Simulation summary

compound; space group; system; method; remark; result; lab value
La6SbP2Te3; C2/m; -; r²SCAN+rVV10; -; "energy above hull 13 meV/atom; cohesive energy 5.40 eV/atom; states at Fermi level 0.39 per eV per atom; unenhanced Sommerfeld coefficient 10.9 mJ/(mol K²); density 6.09 g/cm³; formation energy with spin-orbit coupling -1.836 eV/atom"; -
Ti₂CoPd; P4/mmm; (110)-oriented surface, 4.0 Å thick; PBEsol+DMFT; -; electronic heat capacity coefficient γ 17.536 mJ/(mol K²); -
SrCaMo₂O₈; I4̄; -; DFT (PBEsol); -; "mean electronic relative permittivity 3.905; mean linear thermal expansion coefficient at 300 K 12.98 10⁻⁶/K; mean Grüneisen parameter at 300 K 1.270; heat capacity at constant pressure at 300 K 232.3 J/(mol K); entropy at 298.15 K 261.0 J/(mol K); long-wavelength refractive index (mean over directions) 1.976"; -
Cs2SiH6; Fm-3m; -; DFT-LDA; doubtful; "mean linear thermal expansion coefficient at 300 K 26.58 10⁻⁶/K; mean Grüneisen parameter at 300 K 1.479; heat capacity at constant pressure at 300 K 108.90 J/(mol K); entropy at 298.15 K 148.32 J/(mol K)"; -
γ-TiCu; P4/nmm; -1.5% biaxial strain in the (110) plane; PBEsol+DMFT; -; electronic heat capacity coefficient γ 3.236 mJ/(mol K²); unstrained Cu0.5Ti0.5 (alloy, amorphous): Sommerfeld coefficient 4.24 mJ/(mol K²) (melt-spun ribbon, pulse calorimetry)
RbMo₃Te₃; P6₃/m; -; r²SCAN+rVV10; -; "energy above hull 0.0 meV/atom; cohesive energy 4.35 eV/atom; states at Fermi level 0.12 per eV per atom; unenhanced Sommerfeld coefficient 2.03 mJ/(mol K²); density 6.51 g/cm³; formation energy with spin-orbit coupling -0.578 eV/atom"; -
TiGeAs; P4/nmm; -; DFT (r2SCAN); -; "energy above hull 129 meV/atom; cohesive energy 4.39 eV/atom; states at Fermi level 0.35 per eV per atom; unenhanced Sommerfeld coefficient 2.46 mJ/(mol K²); density 6.52 g/cm³"; -
Ti2Pt3; C2/m; -; PBEsol+DMFT; -; electronic heat capacity coefficient γ 12.870 mJ/(mol K²); -
SrIrRh; Imma; -; PBEsol+DMFT; -; electronic heat capacity coefficient γ 8.169 mJ/(mol K²); -
K2CuMnSe4; Fddd; -; r²SCAN+rVV10; -; "energy above hull 62 meV/atom; cohesive energy 3.37 eV/atom; states at Fermi level 0.06 per eV per atom; unenhanced Sommerfeld coefficient 1.20 mJ/(mol K²); density 4.08 g/cm³"; -
Ni₂AuSn; Ama2; at a pressure of 4 GPa; PBEsol+DMFT; -; electronic heat capacity coefficient γ 9.180 mJ/(mol K²); -
Ta3Nb4Pd; Pmmm; -; DFT (r2SCAN); -; "energy above hull 58 meV/atom; cohesive energy 6.77 eV/atom; states at Fermi level 0.89 per eV per atom; unenhanced Sommerfeld coefficient 16.72 mJ/(mol K²); density 12.04 g/cm³; formation energy with spin-orbit coupling -0.061 eV/atom"; -
TiMnRhGe; F-43m; -; DFT (r2SCAN); -; "vibrational entropy (50 K) 4.0 J/(mol K); vibrational entropy (100 K) 24.0 J/(mol K); vibrational entropy (200 K) 70.0 J/(mol K); vibrational entropy (298 K) 104.4 J/(mol K); vibrational entropy (600 K) 170.8 J/(mol K); vibrational entropy (1000 K) 220.8 J/(mol K)"; -
ZrTi6Pb4; R-3m; -; DFT (r2SCAN); -; "energy above hull 0.0 meV/atom; cohesive energy 4.30 eV/atom; states at Fermi level 0.56 per eV per atom; unenhanced Sommerfeld coefficient 14.6 mJ/(mol K²); density 8.96 g/cm³; formation energy with spin-orbit coupling -0.217 eV/atom"; -
Ni₅SbTe₂; I4/mmm; -; r²SCAN+rVV10; -; "energy above hull 0.0 meV/atom; cohesive energy 4.24 eV/atom; states at Fermi level 0.63 per eV per atom; unenhanced Sommerfeld coefficient 12.00 mJ/(mol K²); density 8.24 g/cm³; formation energy with spin-orbit coupling -0.187 eV/atom"; -
YMgPt₂Sb₂; P4̄m2; -; PET-OMAD-S (machine-learned potential); -; "mean linear thermal expansion coefficient at 300 K 11.55 10⁻⁶/K; mean Grüneisen parameter at 300 K 1.961; heat capacity at constant pressure at 300 K 146.64 J/(mol K); entropy at 298.15 K 233.58 J/(mol K)"; -
Ti₃Pd₂; P4/mmm; -; PBEsol+DMFT; -; electronic heat capacity coefficient γ 17.265 mJ/(mol K²); -
La4SbAsTe2; P2/m; -; r²SCAN+rVV10; -; "energy above hull 11 meV/atom; cohesive energy 5.28 eV/atom; states at Fermi level 0.44 per eV per atom; unenhanced Sommerfeld coefficient 8.40 mJ/(mol K²); density 6.34 g/cm³; formation energy with spin-orbit coupling -1.802 eV/atom"; -
Ba4Ir; I41/amd; -; DFT (r2SCAN); -; "energy above hull 28 meV/atom; cohesive energy 3.24 eV/atom; states at Fermi level 0.86 per eV per atom; unenhanced Sommerfeld coefficient 10.10 mJ/(mol K²); density 5.13 g/cm³; formation energy with spin-orbit coupling -0.161 eV/atom"; -
ZTO glass (Zn:Sn = 70:30); -; -; r²SCAN+rVV10; a learned potential made the glass; "vibrational entropy at 300 K 2.66 k_B per atom; zero-point energy 61.5 meV/atom"; -
TaNi₄Ga; C2/m; -; DFT (r2SCAN); -; "energy above hull 84 meV/atom; cohesive energy 5.18 eV/atom; states at Fermi level 0.43 per eV per atom; unenhanced Sommerfeld coefficient 6.06 mJ/(mol K²); density 11.12 g/cm³; formation energy with spin-orbit coupling -0.282 eV/atom"; -
Ti4Ru3Rh; Pmmm; -; DFT (r2SCAN); -; "energy above hull 7 meV/atom; cohesive energy 6.21 eV/atom; states at Fermi level 0.37 per eV per atom; unenhanced Sommerfeld coefficient 7.04 mJ/(mol K²); density 8.57 g/cm³"; -
Ti₆AlBi₂; P6̄2m; -; DFT (r2SCAN); -; "energy above hull 35 meV/atom; cohesive energy 4.28 eV/atom; states at Fermi level 0.25 per eV per atom; unenhanced Sommerfeld coefficient 5.31 mJ/(mol K²); density 7.04 g/cm³; formation energy with spin-orbit coupling -0.230 eV/atom"; -
Y₅Ti₃N₈; R3̄m; -; PBEsol+DMFT; -; electronic heat capacity coefficient γ 13.68 mJ/(mol K²); -
tungsten diboride (WB2); Pmmn; -; PET-OMAD-S (machine-learned potential); -; "lowest optical phonon at the zone centre (negative if imaginary) 138.7 cm⁻¹; mean linear thermal expansion coefficient at 300 K 5.039 10⁻⁶/K; mean Grüneisen parameter at 300 K 1.504; heat capacity at constant pressure at 300 K 49.35 J/(mol K); entropy at 298.15 K 43.86 J/(mol K)"; WB2 (P63/mmc): linear thermal expansion coefficient 4.2 10⁻⁶/K (along c, 300 K, high-temperature X-ray powder diffraction)
AgCuPdF₆; P4₂nm; -; r²SCAN+U; -; "energy above hull 65 meV/atom; states at Fermi level 0.21 per eV per atom; unenhanced Sommerfeld coefficient 4.41 mJ/(mol K²); density 5.48 g/cm³"; -
Ni₃Ga₇; Im3̄m; -; DFT (r2SCAN); -; "energy above hull 30 meV/atom; cohesive energy 3.69 eV/atom; states at Fermi level 0.21 per eV per atom; unenhanced Sommerfeld coefficient 4.9 mJ/(mol K²); density 7.54 g/cm³"; -
non-crystalline iron-cobalt-zirconium-boron (56 at.% Fe, 20 at.% Co, 13 at.% Zr and 11 at.% B); -; -; DFT (r2SCAN); a learned potential made the glass; "vibrational entropy at 300 K 3.40 k_B per atom; zero-point energy 41.2 meV/atom"; -
amorphous Sn29In28Al25Zn18 oxide; -; -; r²SCAN+rVV10; a learned potential made the glass; "vibrational entropy at 300 K 2.35 k_B per atom; zero-point energy 70.1 meV/atom"; -
alpha-mercurous molybdate (Hg2MoO4); C2/c; -; r²SCAN+rVV10; -; "isochoric heat capacity (50 K) 47.6 J/(mol K); isochoric heat capacity (100 K) 81.2 J/(mol K); isochoric heat capacity (200 K) 119.7 J/(mol K); isochoric heat capacity (298 K) 140.0 J/(mol K); isochoric heat capacity (600 K) 163.1 J/(mol K); isochoric heat capacity (1000 K) 170.1 J/(mol K)"; -
scheelite strontium tungstate (SrWO4); I4₁/a; -; PET-OMAD-S (machine-learned potential); -; "mean linear thermal expansion coefficient at 300 K 11.64 10⁻⁶/K; mean Grüneisen parameter at 300 K 1.083; heat capacity at constant pressure at 300 K 117.00 J/(mol K); entropy at 298.15 K 143.88 J/(mol K)"; linear thermal expansion coefficient 8.61 10⁻⁶/K (in the basal plane, 303.15 to 773.15 K, dilatometry along a), heat capacity 125.5 J/(mol K) (298 K), standard entropy 138 J/(mol K) (tetragonal)
Hf₂VZn; P4/mmm; -; DFT (r2SCAN); -; "energy above hull 0.0 meV/atom; cohesive energy 4.88 eV/atom; states at Fermi level 0.36 per eV per atom; unenhanced Sommerfeld coefficient 3.36 mJ/(mol K²); density 10.74 g/cm³; formation energy with spin-orbit coupling -0.167 eV/atom"; -